Calculations on monoclinic Ga2CrN3 (space group C2/m, monoclinic) with r²SCAN (remark: doubtful) yield an electron effective mass of 0.37 m_e.

Calculations on SiYAlOx glass (Si:Y:Al = 63:25:12) with r²SCAN+rVV10 (remark: a learned potential made the glass; this method failed its lab check; its conductivities tend to be low) yield a Allen-Feldman thermal conductivity (600 K) of 0.924 W/(m K).

Calculations on triclinic BiNiO(AsO4) (space group P-1, triclinic) with r²SCAN+U yield an elastic constant (C45) of 22.3 GPa, an elastic constant (C46) of 0.2 GPa and an elastic constant (C56) of 7.3 GPa.

With r²SCAN+rVV10, we obtain for monoclinic RhAu2Bi8 (space group C2/m, monoclinic) an absorption of a small sphere in water (400 to 700 nm) of 12 μm²/μm³ and an absorption of a small sphere in water (700 to 1350 nm) of 3.6 μm²/μm³.

Measurements on GdH3 (P-3c1) find a volume of 10.13 Å³/atom (diffraction). With mBEEF, we obtain for hexagonal GdH3 (space group P6_3/mmc, hexagonal) a volume of 10.1 Å³/atom.

With PBEsol with spin–orbit coupling, we obtain for hexagonal ZrPtAl (space group P-62c, hexagonal) a resistivity at 300 K (a) of 420 μΩ cm and a resistivity at 300 K (c) of 68 μΩ cm.

With r²SCAN, we obtain for hexagonal K2PaSi3O9 (space group P6_3/m, hexagonal) a mean Bader charge (K) of 0.89 e, a mean Bader charge (Pa) of 2.78 e, a mean Bader charge (Si) of 3.32 e and a mean Bader charge (O) of -1.61 e.

With HSE, we obtain for monoclinic TlNiNpS3 (space group P2_1/m, monoclinic) a computed band gap of 0.00 eV.

With r²SCAN+rVV10, we obtain for Pm-3m Ti3AlN(100)/Pm-3m TbHg(100) a work of separation of 2.55 J/m², a shortest distance across of 2.38 Å and a contact potential of 0.398 eV.

Calculations on V on As's site in stibioclaudetite (SbAsO3) (space group P21/c) with r²SCAN+rVV10 with HSE06 band edges yield a zero phonon line (electron capture at charge +1) of 2.51 eV, a relaxation energy (electron capture at charge +1) of 0.83 eV, a mean phonon energy (electron capture at charge +1) of 68 meV, a classical barrier to nonradiative capture (electron capture at charge +1) of 0.85 eV, an emission peak if radiative (electron capture at charge +1) of 1.68 eV and an emission width at 300 K (electron capture at charge +1) of 0.60 eV.

With r²SCAN, we obtain for tetragonal K2HgO2 (space group I4/mmm, tetragonal) an electronic permittivity of 2.98, an ionic permittivity of 3.02, a refractive index of 1.73, a birefringence of 0.211, a reflectance below the gap of 0.071 and an electronic polarisability of 10.1 Å³ per formula unit.

With optB88-vdW, we obtain for the (100) surface of CoNi5 (space group Cmmm) (10.4 Å film) a magnetic moment of 0.84 μB/atom.

With r²SCAN, we obtain for La2PtCu2 (space group C2/m) a wavelength (dip in reflectance) of 490 nm and a reflectance (dip in reflectance) of 41 %.

Calculations on a chemically disordered alloy of Ca4Bi1.467P0.533O (space group I4/mmm, tetragonal) with r²SCAN+rVV10 yield a formation energy of -1.79 eV/atom.

With r²SCAN+rVV10 with HSE06 band edges, we obtain for Li on Sr's site in Sr6SeS5 (space group C2/m) (site 8j at 0.25 0.33 0.75) a zero phonon line (electron capture at charge 0) of 2.67 eV, a relaxation energy (electron capture at charge 0) of 0.50 eV, a mean phonon energy (electron capture at charge 0) of 26 meV, a lower bound on the Huang Rhys factor (electron capture at charge 0) of 19.2, a classical barrier to nonradiative capture (electron capture at charge 0) of 2.34 eV and an emission peak if radiative (electron capture at charge 0) of 2.17 eV.

Calculations on interstitial Zn in Zn3BeTe4 (space group I-42m) with r²SCAN+rVV10 with HSE06 band edges (remark: further charges may be stable) yield a transition level above valence band (+2/+1) of 1.11 eV, a transition level below conduction band (+2/+1) of 1.67 eV, a transition level above valence band (+1/0) of 1.42 eV, a transition level below conduction band (+1/0) of 1.36 eV, a transition level above valence band (0/-2) of 2.33 eV and a transition level below conduction band (0/-2) of 0.45 eV.